Computed values

Measurements on B2Hf (P6/mmm) find a volume of 9.90 Å³/atom (diffraction).
Task: estimate the PBE result for hexagonal B$_2$Hf.
Answer: average volume per atom 10.0 Å3/atom

In the lab, MoC (P-6m2) shows a = 2.898, c = 2.809 Å (γ, hexagonal, possibly oxygen-stabilised) and a density of 8.65 g/cm³ (γ, hexagonal).
Q: What does PBEsol give for gamma-MoC in P-6m2?
A: The a-axis length is 2.893 Å, the c is 2.807 Å, the mass per unit volume is 8.809 g/cm^3, the mean nearest-neighbour distance is 2.182 Å, the smallest first-neighbour distance of molybdenum is 2.182 Å and the maximum first-shell Mo–neighbour separation r$_{max}$ is 2.182 Å.

In experiments on AlO4P (P3121), the volume is 12.86 Å³/atom (diffraction).
Q: What does PBE give for monoclinic AlO$_4$P in C2?
A: The average volume per atom is 17.8 Å3/atom.

Task: estimate the PBEsol result for orthorhombic AuLaY in Pnma.
Answer: magnetic moment per atom 0.00 Bohr magnetons per atom

Task: estimate the r2SCAN+rVV10 result for rhombohedral Au$_4$Rb$_3$ in R$\bar{3}$m.
Answer: width of the transparency window above the lowest plasmon 0.00 eV, hyperbolic bandwidth 0.20 eV, C*$_{ab}$ 10, L* colour parameter 62, CIE a* -8 and CIE 1976 colour parameter b* -6

Task: estimate the r2SCAN result for Al(N3)Cl2 in C2/m.
Answer: ε$_∞$ 2.92

Experiment gives LaZn (Pm-3m) a = 3.76 Å (B2).
Q: What does PBEsol give for cubic LaZn in Pm$\bar{3}$m?
A: The mass per unit volume is 6.763 g/cm^3, the mean nearest-neighbour distance is 3.194 Å, the a-axis length is 3.688 Å and the ⟨d⟩ from the La site to its 8 NNs is 3.194 Å.

Q: What does r2SCAN+rVV10 give for rhombohedral Li$_7$O$_6$Pa in R3?
A: The mass per unit volume is 4.35 g/cm^3 and the cohesive energy is 5.03 eV/atom.